compound  symmetry  system  functional  remark  result  experiment
CrNi2Rh intermetallic  P4/mmm, tetragonal  -  r2SCAN  -  atomization energy per atom 4.60 eV/atom; electronic DOS g(EF) 1.20 per eV per atom; γ_band 11.36 mJ/(mol K²); density 9.46 g/cm3  -
Ni2Si  Fm-3m  -  PBEsol  -  lowest optical phonon frequency at Γ (imaginary shown as negative) 248.9 1/cm; average linear thermal expansion coefficient at room temperature 8.622 ×10⁻⁶ K⁻¹; thermodynamic Grüneisen parameter γth at room temperature 1.573; heat capacity at room temperature under constant pressure 67.20 J/(mol K); entropy at 298.15 K 73.83 J/(mol K)  Ni2Si (Pnma): linear thermal expansion coefficient = 16.5 10⁻⁶/K (298 K), heat capacity = 16.8 cal/(mol K) (293 K)
MnFe3Si4  R3  double counting: fixed, bands: pbesol, kelvin: 600  PBEsol+DMFT at 600 K with a fixed double counting  -  relative DMFT spectral weight of the magnetic ions at the poorer gap edge (taken as 0 for no gap or a gap set by a wide band) 0.00 %; electronic heat capacity coefficient by DMFT 32 mJ/(mol K²)  -
non-crystalline Sn12Sb52Te36 (at.%)  -  -  r²SCAN+rVV10  a learned potential made the glass  phonon entropy Sph (T = 300 K) 6.04 k_B per atom; vibrational zero-point energy 16.8 meV per atom  -
V3Rh4Pt intermetallic  Pmma, orthorhombic  -  r2SCAN  -  E_above_hull 64 meV per atom; atomization energy per atom 5.61 eV/atom; electronic DOS g(EF) 0.60 per eV per atom; γ_band 11.28 mJ/(mol K²); density 11.53 g/cm3; ΔHf (incl. SOC) -0.428 eV/atom  -
Rh4Co5  I4/mmm  -  PBEsol+DMFT  -  γ 81.981 mJ/(mol K²)  -
niobium nickel silicide (NbNiSi)  Imm2, orthorhombic  -  PBEsol+DMFT  -  γ 3.636 mJ/(mol K²)  -
CaSi2B2O8  P-1, triclinic  -  r2SCAN  -  S_vib(50 K) 4 J/(mol K); S_vib(100 K) 21 J/(mol K); S_vib(200 K) 74 J/(mol K); S_vib(298 K) 135 J/(mol K); S_vib(600 K) 296 J/(mol K); S_vib(1000 K) 443 J/(mol K)  CaSi2B2O8 (Pnma): standard entropy = 155.3 J/(mol K) (298.15 K, evaluated compilation)
RhPd3Ge2  Pmc21  -  r2SCAN  -  E_above_hull 17 meV per atom; atomization energy per atom 4.75 eV/atom; electronic DOS g(EF) 0.26 per eV per atom; γ_band 3.66 mJ/(mol K²); density 10.66 g/cm3  -
magnesium ruthenium antimonide (MgRu2Sb)  Fm-3m, cubic  -  r2SCAN  -  E_above_hull 39 meV per atom; atomization energy per atom 4.45 eV/atom; electronic DOS g(EF) 0.35 per eV per atom; γ_band 3.24 mJ/(mol K²); density 9.47 g/cm3; ΔHf (incl. SOC) -0.228 eV/atom  -
titanium nickel platinum germanide (Ti4Ni3PtGe4)  P-43m, cubic  -  PBEsol  -  average linear thermal expansion coefficient at room temperature 7.769 ×10⁻⁶ K⁻¹; thermodynamic Grüneisen parameter γth at room temperature 1.526; heat capacity at room temperature under constant pressure 275.4 J/(mol K); entropy at 298.15 K 322.6 J/(mol K)  -
gold niobium selenide (AuNb8Se20)  C2/m, monoclinic  -  r²SCAN+rVV10  -  E_above_hull 0.0 meV per atom; atomization energy per atom 4.73 eV/atom; electronic DOS g(EF) 0.32 per eV per atom; γ_band 21.5 mJ/(mol K²); density 6.35 g/cm3; ΔHf (incl. SOC) -0.865 eV/atom  -
Na7Ba14CaN6  R-3c  -  r²SCAN+rVV10  -  E_above_hull 0.0 meV per atom; atomization energy per atom 2.97 eV/atom; electronic DOS g(EF) 0.39 per eV per atom; γ_band 26.0 mJ/(mol K²); density 3.15 g/cm3  -
antiperovskite Nd3InN  Pm-3m, cubic  -  r2SCAN  -  isochoric molar heat capacity at 50 K 54.5 J/(mol K); isochoric molar heat capacity at 100 K 87.5 J/(mol K); isochoric molar heat capacity at 200 K 110.0 J/(mol K); isochoric molar heat capacity at 298 K 117.0 J/(mol K); isochoric molar heat capacity at 600 K 122.5 J/(mol K); isochoric molar heat capacity at 1000 K 124.0 J/(mol K)  -
La4Mg3In intermetallic  R-3m, rhombohedral  -  r2SCAN  -  E_above_hull 12 meV per atom; atomization energy per atom 3.17 eV/atom; electronic DOS g(EF) 1.14 per eV per atom; γ_band 21.52 mJ/(mol K²); density 4.94 g/cm3  -
zirconium copper phosphide (ZrCu2P2)  P-3m1, trigonal  -  r2SCAN  -  isochoric molar heat capacity at 50 K 27.0 J/(mol K); isochoric molar heat capacity at 100 K 65.5 J/(mol K); isochoric molar heat capacity at 200 K 100.5 J/(mol K); isochoric molar heat capacity at 298 K 112.5 J/(mol K); isochoric molar heat capacity at 600 K 121.5 J/(mol K); isochoric molar heat capacity at 1000 K 123.5 J/(mol K)  -
Rh2CrSn intermetallic  I4/mmm, tetragonal  -  r2SCAN  -  E_above_hull 0.0 meV per atom; atomization energy per atom 4.82 eV/atom; electronic DOS g(EF) 0.53 per eV per atom; γ_band 5.00 mJ/(mol K²); density 10.33 g/cm3; ΔHf (incl. SOC) -0.410 eV/atom  -
Sc4IrPd2Zn intermetallic  R-3m, rhombohedral  -  r2SCAN  -  E_above_hull 4 meV per atom; atomization energy per atom 4.96 eV/atom; electronic DOS g(EF) 0.54 per eV per atom; γ_band 10.24 mJ/(mol K²); density 7.62 g/cm3; ΔHf (incl. SOC) -0.845 eV/atom  -
lanthanum titanium manganese boride (La2TiMn3B4)  C222, orthorhombic  -  PBEsol+DMFT  -  γ 38.64 mJ/(mol K²)  -
Ag2Au9Al4 intermetallic  P-3m1, trigonal  -  r2SCAN  -  E_above_hull 81 meV per atom; atomization energy per atom 3.59 eV/atom; electronic DOS g(EF) 0.26 per eV per atom; γ_band 9.2 mJ/(mol K²); density 13.11 g/cm3; ΔHf (incl. SOC) -0.212 eV/atom  -
magnesium gold fluoride (MgAu2F8)  P2_1/c, monoclinic  -  r2SCAN  -  S_vib(50 K) 37 J/(mol K); S_vib(100 K) 97 J/(mol K); S_vib(200 K) 205 J/(mol K); S_vib(298 K) 287 J/(mol K); S_vib(600 K) 459 J/(mol K); S_vib(1000 K) 594 J/(mol K)  -
palladium copper antimonide (Pd4Cu3Sb)  Pmma, orthorhombic  -  r2SCAN  -  E_above_hull 23 meV per atom; atomization energy per atom 4.07 eV/atom; electronic DOS g(EF) 0.32 per eV per atom; γ_band 6.08 mJ/(mol K²); density 10.67 g/cm3; ΔHf (incl. SOC) -0.239 eV/atom  -
TaTi2S2Se4  Cm, monoclinic  fixed TaSn2S2Se4 cell  PBEsol+DMFT  -  γ 38.160 mJ/(mol K²)  -
manganese palladium boride (Mn5Pd15B)  P4/mmm, tetragonal  -  r2SCAN  -  E_above_hull 45 meV per atom; atomization energy per atom 4.35 eV/atom; electronic DOS g(EF) 0.62 per eV per atom; γ_band 30.7 mJ/(mol K²); density 10.11 g/cm3  -
α-GaN  -  -  PBEsol  -  average linear thermal expansion coefficient at room temperature 3.737 ×10⁻⁶ K⁻¹; thermodynamic Grüneisen parameter γth at room temperature 0.814; heat capacity at room temperature under constant pressure 35.64 J/(mol K); entropy at 298.15 K 33.00 J/(mol K)  linear thermal expansion coefficient = 5.59 10⁻⁶/K (hexagonal), heat capacity = 36 J/(mol K), standard entropy = 36.4 J/(mol K) (at 298 K, by low-temperature heat-capacity calorimetry)
Sc6RuGa2  P-62m  -  PBEsol+DMFT  -  γ 19.539 mJ/(mol K²)  -
Hf2ZrO  Cc  -  r2SCAN  -  E_above_hull 6 meV per atom; atomization energy per atom 6.79 eV/atom; electronic DOS g(EF) 0.27 per eV per atom; γ_band 2.56 mJ/(mol K²); density 11.06 g/cm3; ΔHf (incl. SOC) -1.477 eV/atom  -
SrPdAu4In  I-4m2  -  r2SCAN  -  E_above_hull 0.0 meV per atom; atomization energy per atom 3.69 eV/atom; electronic DOS g(EF) 0.44 per eV per atom; γ_band 7.21 mJ/(mol K²); density 12.86 g/cm3; ΔHf (incl. SOC) -0.551 eV/atom  -
silver gold sulfide (AgAuS2)  C2/m, monoclinic  -  r²SCAN+rVV10  -  S_vib(50 K) 28.4 J/(mol K); S_vib(100 K) 61.2 J/(mol K); S_vib(200 K) 112.0 J/(mol K); S_vib(298 K) 147.2 J/(mol K); S_vib(600 K) 213.6 J/(mol K); S_vib(1000 K) 264.0 J/(mol K)  -
La2Rh4PtSn3  P-4m2  -  r2SCAN  -  E_above_hull 98 meV per atom; atomization energy per atom 5.26 eV/atom; electronic DOS g(EF) 0.59 per eV per atom; γ_band 13.9 mJ/(mol K²); density 9.74 g/cm3; ΔHf (incl. SOC) -0.742 eV/atom  -
tin bismuth fluoride (Sn2BiF)  P2_1/m, monoclinic  -  PET-MAD, harmonic, at constant volume, on a structure that the potential relaxed and DFT didn't  -  MLIP harmonic CV(298 K) 96.0 J/(mol K)  -
VCo3Ga2 intermetallic  Cmmm, orthorhombic  -  PBEsol+DMFT  -  γ 31.326 mJ/(mol K²)  -